Simulation summary

r2SCAN meta-GGA gives a neutral N vacancy in Ca3PtN in Pnma (N-rich) a defect formation energy of 1.95 eV.
DFT-LDA gives a (11-20)-oriented rhombohedral CaHgI2 surface in R-3m (15.4 Å slab) (remark: doubtful: it includes the strain energy of another functional's geometry) a surface energy γ of 0.19 J m-2.
r2SCAN meta-GGA predicts that trigonal diniobium carbide in P-3m1 (spin-orbit: if heavy) has a ρph(300 K) along the best-conducting direction (r2SCAN, SOC-corrected where applicable) of 20.88 μΩ·cm, a r2SCAN electrical resistivity anisotropy ratio (max/min, including any SOC correction) of 1.21, an electrical resistivity due to phonon scattering at 77 K in the Ziman approximation, using r2SCAN with any correction for spin-orbit interaction of 2.54 μΩ·cm, a phonon-limited TCR at 300 K (r2SCAN, including any SOC correction) of 0.415 % per K, a r2SCAN Drude scattering time τ of electrons at 300 K, including any SOC correction of 21.4 fs and a Drude plasma energy at the r2SCAN level, with any correction for the spin-orbit interaction of 3.12 eV.
r2SCAN meta-GGA gives orthorhombic Mg3Rh2Zn in Cmmm a (ρλ)_max (worst transport axis) of 16.7 ×10⁻¹⁶ Ω m².
r2SCAN+D3(BJ) gives an atomically thin sheet of monoclinic S8Ta5 in C2/m (layer number N = 1) a cleaving energy of 0.53 J m-2.
r2SCAN meta-GGA gives tetragonal AlCuSe4Zn2 in I-42m (T = 600 K) a phonon thermal conductivity in the a direction inside one 100 nm grain of 2.1 W/(m K), a grain-interior phonon thermal conductivity parallel to b at 100 nm grain size of 2.1 W/(m K) and a phonon thermal conductivity in the c direction inside one 100 nm grain of 2.2 W/(m K).
r2SCAN+rVV10 gives the In2O3 (110) (bixbyite type)/Co (0001) interface (remark: this method failed a lab check: a work of adhesion's change between two substrates) an ideal work of separation of 2.00 J m-2, a work of adhesion (limited to the metal's work of cohesion) of 2.00 J m-2 and an equilibrium wetting angle θeq of 102 deg.
OFR2 predicts that CsCu4S3 in P4/mmm has a calculated band-gap energy of 0.00 eV.
SevenNet-0 (machine-learned potential) gives Rb2NaTa3S9 in P-3m1 a polycrystalline shear modulus in the Voigt-Reuss-Hill approximation of 30.98 GPa, a Young's modulus (Voigt–Reuss–Hill average) of 81.20 GPa, an elastic stiffness c11 of 116.2 GPa, an elastic stiffness c12 of 44.68 GPa, an elastic stiffness c13 of 54.23 GPa and an elastic stiffness c33 of 103.8 GPa.
r2SCAN meta-GGA gives MgZn in Pmma a reflectance dip wavelength of 520 nm and a reflectivity at the dip wavelength of 79 %.
Experimentally, Al2Fe3Si3 (P-1) has a bulk modulus of 152 GPa (polycrystal, 98% dense, ultrasonic sound velocities). r2SCAN meta-GGA gives triclinic Al2Fe3Si3 in P-1 an incompressibility of 187 GPa.
r2SCAN meta-GGA predicts that orthorhombic IrNi14Pt in Amm2 has a (ρλ)_max (worst transport axis) of 11.6 ×10⁻¹⁶ Ω m² and a spin polarization of the current of 37 %.
r2SCAN meta-GGA predicts that orthorhombic AgGe2Sr in Pnma has a cell volume per atom of 23.1 Å^3/atom.
r2SCAN+U predicts that Li3Mn2O5 in P-1 has a cell volume per atom of 8.7 Å^3/atom.
r2SCAN+rVV10 gives monoclinic FeKSe2 in C2/c a hole effective mass at 13° from the c axis of 0.65 m_0, a mh* along b of 1.1 m_0 and a m* of holes at 13° from the normal to (100) of 5.0 m_0.
r2SCAN+rVV10 with HSE06 band edges gives PbTi3O7 (100) on GaSb (110) a hole barrier from PbTi3O7 into GaSb of -2.26 eV and an electron barrier from GaSb into PbTi3O7 of 0.410 eV.
r2SCAN with HSE06 band edges gives Mg on Na's site in Na2Te2O5 in C2/c (site 8f at 0.05 0.02 0.41) an unpaired-spin count for q = +1 of 0.00, an unpaired-spin count for q = 0 of 1 and an unpaired-spin count for q = -1 of 0.00.
r2SCAN meta-GGA predicts that a (100)-oriented orthorhombic CuGa3Sr2 surface in Fmmm has a surface energy γ of 0.90 J m-2.
r2SCAN meta-GGA predicts that hexagonal Co3SiU2 in P63/mmc has an enthalpy of formation of -0.39 eV per atom.
HSE06 with spin–orbit coupling predicts that holes in Tl2PbZrS4 in C2/c has a maximum S²σ/τ at 300 K for abs(S) ≥ 100 μV/K of 2.7 ×10¹⁰ W/(m K² s), a maximum S²σ/τ at 600 K for abs(S) ≥ 100 μV/K of 8.3 ×10¹⁰ W/(m K² s) and a maximum S²σ/τ at 900 K for abs(S) ≥ 100 μV/K of 22 ×10¹⁰ W/(m K² s).
r2SCAN meta-GGA predicts that YMn2SnSi in Cmcm has a calculated band-gap energy of 0.00 eV.
r2SCAN meta-GGA gives triclinic S2Yb in P-1 a 5d orbital population per Yb atom (occupied states) of 1.7, a 4f orbital population per Yb atom (occupied states) of 13.5, a centroid of the occupied Yb 4f PDOS (EF = 0) of -1.00 eV, a 3p orbital population per S atom (occupied states) of 4.4 and a centroid of the occupied S 3p PDOS (EF = 0) of -3.54 eV.
r2SCAN meta-GGA predicts that V4GaC3 in P63/mmc has a plasma energy ħω_p of 2.57 eV, an rms Fermi velocity ⟨v_F²⟩^(1/2) of 2.67 ×10⁵ m/s, a ρλ of 22.2 ×10⁻¹⁶ Ω m², a lowest plasma frequency ωp of 1.40 eV, an ωp,max of 2.99 eV and a product of resistivity and electron mean free path along the most favourable axis of 17.3 ×10⁻¹⁶ Ω m².
r2SCAN with spin–orbit coupling gives cubic AlCuFeTi in F-43m an orbital contribution to the Cu magnetic moment with spins oriented along the c axis of 0.004 μ_B and a m_orb(Cu) for M ∥ a of 0.001 μ_B.